| Compound | Symmetry | Case | Theory | Remark | Result | experiment |
|---|---|---|---|---|---|---|
| Fr2MnI4 | P21/m | - | r2SCAN+U+rVV10 | - | volume per atom 47.8 Å³/atom | - |
| Rh2ZnGa | P4/mmm | - | r²SCAN | - | absorptive part ε2 of the interband dielectric function averaged from 800 to 2500 nm 15 | - |
| orthorhombic LaSi2P6 | Cmc2_1, no. 36 | S atom occupying a P lattice site, 8b site (0.21, 0.12, 0.04), under growth conditions most favorable to the defect | r2SCAN with HSE06 band edges | - | defect formation energy with EF halfway between the VBM and CBM 1.05 eV | - |
| monoclinic AlCrV2O8 | C2/m, no. 12 | - | HSE06, on the structure from r2SCAN+U, of the electrons alone, at long wavelengths | - | birefringence 0.063; refractive index n 2.047 | - |
| hexagonal Hf4CuGaC2 | P-6m2, no. 187 | - | r²SCAN | - | 4p orbital population per Ga atom (occupied states) 2.2; mean energy of the filled gallium 4p states measured from the Fermi level -2.23 eV; 2p orbital population per C atom (occupied states) 3.3; mean energy of the filled carbon 2p states measured from the Fermi level -3.51 eV | - |
| Sr2UCu2S5 | C2/m | - | GGA-PBEsol | - | net magnetic moment μ 0.20 μB/atom | - |
| monoclinic BaPdIO6 | C2, no. 5 | - | r²SCAN | - | magnetic transition temperature (MFA) 21 K; Weiss temperature -18 K | - |
| monoclinic Sn3WO6 | C2/c, no. 15 | - | r2SCAN+rVV10 | - | ΔEf -1.80 eV/atom | - |
| Na2MnInS4 | P2/m | - | HSE | - | calculated energy gap for one spin direction 2.44 eV | - |
| monoclinic Sn2OF2(110) | C2/m, no. 12 | F-terminated, with Sn beneath, from the bulk band edges | r2SCAN+rVV10 | - | surface electron affinity χ 2.81 eV | - |
| tetragonal SrYPd2 | P4/mmm, no. 123 | - | r²SCAN | - | interband imaginary permittivity ε″ at 0.5 eV 20; interband imaginary permittivity ε″ at 0.75 eV 13; interband imaginary permittivity ε″ at 1 eV 20; interband imaginary permittivity ε″ at 1.25 eV 22; interband imaginary permittivity ε″ at 1.5 eV 19; interband imaginary permittivity ε″ at 2 eV 12 | - |
| cubic ZnSe(100)/tetragonal AlInP2(001) [zincblende (100)] heterojunction, lattice match 4 | - | - | r2SCAN+rVV10 with dielectric-dependent hybrid r2SCAN band edges | not checked against measurements | valence band offset Ev(film) − Ev(substrate) -0.06 eV; conduction band offset Ec(film) − Ec(substrate) 0.31 eV | - |
| orthorhombic LiBi2 | Pnnm, no. 58 | - | r²SCAN | - | theoretical density 8.11 g/cc; crystal binding energy relative to isolated atoms 2.19 eV/atom; N(EF) 0.358 per eV per atom | - |
| monoclinic ordered ZnSiAs1.5P0.5(210) | C2, no. 5 | - | r²SCAN | - | surface energy σ 0.86 J/m2 | - |
| MgCdZn2TeSe3 | Cm | - | r²SCAN | - | smallest first-neighbour distance of zinc 2.467 Å; longest Zn bond length in the first coordination shell 2.635 Å | - |
| α-manganese sulfate | - | under biaxial strain of -2.4% in the (001) plane | HSEsol | - | net magnetic moment μ 0.83 μB/atom | - |
| vacancy-ordered double perovskite Cs2PtBr6 | Fm-3m | - | mBEEF | - | volume per atom 37.1 Å³/atom | - |
| orthorhombic lead diselenide (PbSe2) | Pnnm, no. 58 | - | HSE | - | calculated minimum direct band gap 1.09 eV; calculated band-gap energy (incl. SOC) 0.28 eV; calculated minimum direct band gap with spin-orbit coupling 0.43 eV | - |
| hexagonal Ba3Ir(CN)3 | P6_3/m, no. 176 | at 300 kelvin | r²SCAN | - | a-axis lattice thermal conductivity of a single 100 nm grain 1.0 W m⁻¹ K⁻¹; grain-interior phonon thermal conductivity parallel to b at 100 nm grain size 1.0 W m⁻¹ K⁻¹ | - |
| tetragonal Ga4GeSb2Se | I-42m, no. 121 | - | r2SCAN+rVV10 | - | theoretical density 5.38 g/cc; formation energy with respect to competing phases 26 meV atom⁻¹; crystal binding energy relative to isolated atoms 3.30 eV/atom | - |
| C18H14Br4N2O6 | P-1 | - | r2SCAN+rVV10 | - | volume per atom 11.2 Å³/atom | volume 11.77 Å³/atom (293 K, diffraction) |
| triclinic Li4Mn3Fe3Sb2O16 | P1, no. 1 | - | HSE | - | max. abs. magnetic moment per Fe atom (within atomic spheres) 4.01 μB; max. abs. magnetic moment per Mn atom (within atomic spheres) 3.32 μB; max. abs. magnetic moment per O atom (within atomic spheres) 0.22 μB | - |
| orthorhombic MoPt3 | Pmmn, no. 59 | - | HSE | - | bulk elastic modulus 301 GPa | - |
| monoclinic Tl2PbGeS4(30-2) | P2_1/c, no. 14 | TlPbGeS3-terminated, with TlS beneath | r2SCAN+rVV10 | - | Pb surface-atom displacement along the outward normal, referenced to the slab center 0.08 Å; Tl surface-atom displacement along the outward normal, referenced to the slab center 0.01 Å; Ge surface-atom displacement along the outward normal, referenced to the slab center -0.49 Å | - |
| tetragonal HfZrZnAl | I-4m2, no. 119 | - | r²SCAN | - | interband imaginary permittivity ε″ at 3 eV 14; interband imaginary permittivity ε″ at 5 eV 9.2 | - |
| monoclinic LaZrTe3 | C2/m, no. 12 | - | LDA | doubtful: it includes the strain energy of another functional's geometry | ΔEf -1.19 eV/atom | - |
| cubic Rb2PbZnF6 | Fm-3m, no. 225 | under 2.5 GPa | HSE | - | calculated minimum direct band gap 6.274 eV | - |
| rutile TiO2 | P42/mnm | Nb on Ti's site next to a vacancy of Ti | r²SCAN | sensitive to the host's soft mode; the host may rearrange around Nb_Ti–v_Ti(+1); the host may rearrange around v_Ti(0) | E_bind for Nb_Ti^+ + V_Ti^0 -> (Nb_Ti-V_Ti)^+ (energy released on pairing) 0.20 eV | - |
| Ag5Al | - | (10-10) surface slab, t_film ≈ 9 Å, surface ∥ parent {11-20}_hex, Au replacing the outermost Ag | vdW-DF-C09 | - | work function Φ 4.96 eV | - |
| orthorhombic Sr3GeO(100)/tetragonal InGaAs2(100) [zincblende (110)] heterojunction | - | - | r2SCAN+rVV10 with HSE06 band edges | - | valence band offset Ev(film) − Ev(substrate) 0.218 eV; conduction band offset Ec(film) − Ec(substrate) 0.317 eV | - |
| CaPdUSe3 | P21/m | - | r²SCAN | - | DOS at the Fermi level 0.24 per eV per atom | - |
| BeZn4Se2Te3 | Cm | - | HSE | - | volume per atom 25.2 Å³/atom | - |